Laboratory data

## Hf3N4 (I-43d, powder)
Experimental results
bulk modulus: 227 GPa

## Fe3Al (Fm-3m)
Experimental results
bulk modulus: 144 GPa